Calculated properties

1. CoCuAs in P4/nmm, No. 129: DFT-r2SCAN unscreened Drude plasma frequency ħω_p 4.21 eV, minimum unscreened plasma energy over polarizations 3.45 eV, energy of the lowest-lying plasmon 17.67 eV, absorptance averaged over the solar spectrum in the opaque limit 47 %, visible transmittance T_vis at a film thickness of 10 nm 32 %, hyperbolic spectral bandwidth Δ(ħω) 0.00 eV
2. MnRh2Al3 in P4/mmm, No. 123, -0.75% biaxial strain in the (001) plane: DFT-HSE06 computed energy band gap 0.0 eV
3. amorphous Sb24Se76: r²SCAN+rVV10 (remark: a learned potential made the glass) volumetric mass density 4.839 g/cc, mean bond distance 2.554 angstrom, per-atom formation energy -0.0622 eV per atom
4. CsLiS in P4/nmm, No. 129: r²SCAN+rVV10 E_form -1.4 eV per atom
5. Ga8SbAs7 in F-43m: DFT-r2SCAN E above hull 18 meV atom⁻¹, atomisation energy per atom 3.24 eV per atom, ρ_calc 5.32 g/cc, formation energy with SOC -0.408 eV per atom
6. Al2SbAs in P-421m, 2 + 2 superlattice: DFT-PBEsol longitudinal sound velocity v_l (polycrystalline) 4.689 km s⁻¹, transverse sound velocity v_t of the polycrystalline aggregate 2.324 km s⁻¹, θ_D from the mean sound velocity 258.3 K
7. FeIn2TeSe3 in P1, No. 1: r²SCAN+rVV10 and PBEsol+U high-frequency dielectric constant 8.84, ionic permittivity 2.97, real part of the refractive index 2.97, birefringence Δn 0.117, optical reflectivity at photon energies below E_g 0.247, electronic dipole polarizability 34.6 Å³ per formula unit
8. KNa2BiBr6 in R3: r²SCAN shifted to the HSE06 gap + SOC direct absorption onset at α = 1 μm⁻¹ 3.34 eV, computed absorption onset relative to the band gap 0.02 eV, direct absorption onset at α = 10 μm⁻¹ 3.36 eV, direct absorption coefficient at 589 nm 0.00 per μm, maximum theoretical PV efficiency for a 0.5-micrometer-thick absorber (direct absorption only) 2.0 %
9. Zr3Co2IrGa3 in P-62m, No. 189: DFT-r2SCAN Néel point 312 K, magnetic ordering temperature in the mean-field approximation 434 K, paramagnetic Curie–Weiss temperature 165 K, magnon energy bandwidth 282 meV, spin-wave velocity v_sw (maximum) 73 km s⁻¹
10. Mo4InGeC2 in P-6m2, No. 187: DFT-PBEsol density of electronic states g(E) within roughly 0.4 eV on either side of the Fermi level 0.577 states/eV per atom
11. Sr5(AsO4)3F apatite: DFT-r2SCAN V/N 15 Å³ per atom [lab value: volume = 15.22 Å³/atom (294 K, diffraction)]
12. Sr3GaRhO6 in R-3c, No. 167, at 300 K: DFT-r2SCAN 50% thermal conductivity accumulation frequency 60 cm^-1, 90% thermal conductivity accumulation frequency 210 cm^-1
13. CdZn2In2O6 in R3m, at 10 GPa: Hartree-Fock (remark: without LO-TO splitting) highest Γ-point phonon frequency 757 cm^-1
14. Zr2Co2Ge in C2/c: DFT-r2SCAN Zr 4d projected DOS at the Fermi level (states/eV per Zr atom) 0.94, Co 3d projected DOS at the Fermi level (states/eV per Co atom) 0.67, Ge 4s projected DOS at the Fermi level (states/eV per Ge atom) 0.026, Ge 4p projected DOS at the Fermi level (states/eV per Ge atom) 0.27
15. BaLa3Te4 in Cmmm, No. 65: r²SCAN+rVV10 plasma frequency ω_p 3.80 eV, rms electron group velocity at E_F 5.89 ×10⁵ m/s, ρλ 21.0 ×10⁻¹⁶ Ω m², min. plasma freq. 3.69 eV, maximum Drude plasma frequency 3.86 eV, ρλ along the most favorable axis 20.4 ×10⁻¹⁶ Ω m²
16. Li2Rh in Fm-3m, No. 225: PBEsol+DMFT at 600 K with a fixed double counting, paramagnetic energy gap from paramagnetic DMFT 0.0 eV, mass enhancement m*/m from DFT+DMFT 1.27, γ per formula unit (DMFT) 5.5 mJ/(mol K²), maximum instantaneous local moment along a single axis (DMFT) 0.90 Bohr magnetons, largest persistent on-site moment along one axis in the paramagnetic DMFT solution 0.19 Bohr magnetons
17. BaAl2AgGe in I4mm, No. 107: MS2 (remark: doubtful: it includes the strain energy of another functional's geometry) E_form -0.4 eV per atom
18. TiTa2Mo5 in I4/mmm, +1.6% uniaxial strain along [110]: HSE12 computed energy band gap 0.0 eV
19. cubic SrPd2 (110) on top of TaN (10-11) [P-62m]: r²SCAN+rVV10 work of separation per unit area 2.61 J/m², minimum distance across the interface d_min 2.07 angstrom, contact potential difference Φ(SrPd2) − Φ(TaN) -0.23 eV
20. ZrNi3/Ge (111): DFT-r2SCAN areal energy density of the interface 0.64 J/m²
21. amorphous Hf16.67Si16.67O66.67, N(O), mean over sites, Fermi level at the valence band's top, against N2 molecules and O2 molecules: DFT-HSE06 (remark: this method failed its lab check; a learned potential made the glass) formation energy in charge state +1 3.71 eV, formation energy in charge state 0 5.37 eV, formation energy in charge state -1 7.65 eV
22. MgAuF5 in C2/c, No. 15: DFT-r2SCAN V/N 14 Å³ per atom
23. (100)-oriented Mg2PtPd3 surface in Cmmm, No. 65, 4.0 Å film: DFT-HSE06 computed energy band gap 0.0 eV
24. Zr2Cu/c-BN (110): r²SCAN with HSE06 band edges (remark: this method failed its lab check) n-type barrier height 3.24 eV, p-type barrier height 2.55 eV